Calculations on the HfGe$_{2}$(021) (Cmcm)/Sb(0001) (R-3m) interface with r²SCAN+rVV10 yield an interfacial work of separation of 0.70 J/m^2, a minimum atom–atom distance between film and substrate of 2.73 Å and a V$_{CPD}$ of 0.51 eV.

Calculations on ZrRuI6 (P31m) (at 300 K) with r²SCAN+rVV10 yield a frequency at which the normalised accumulated lattice thermal conductivity for 100 nm crystallites reaches 50% of 36 cm-1 and a frequency at which the normalised accumulated lattice thermal conductivity for 100 nm crystallites reaches 90% of 78 cm-1.

With DFT (PBEsol), we obtain for Hf2C (R-3m) an elastic Debye temperature θ$_{D}$ of 322.3 K.

Calculations on cubic Zr$_{2}$Nd$_{2}$O$_{7}$ (Fd-3m, #227) with DFT (PBEsol) yield a P-wave velocity of 6.79 km/s, a transverse sound velocity of 3.78 km/s and a Θ$_{D}$ of 523 K. As measured, it has a Debye temperature of 514 K (pyrochlore, powder, calorimetric, heat capacity).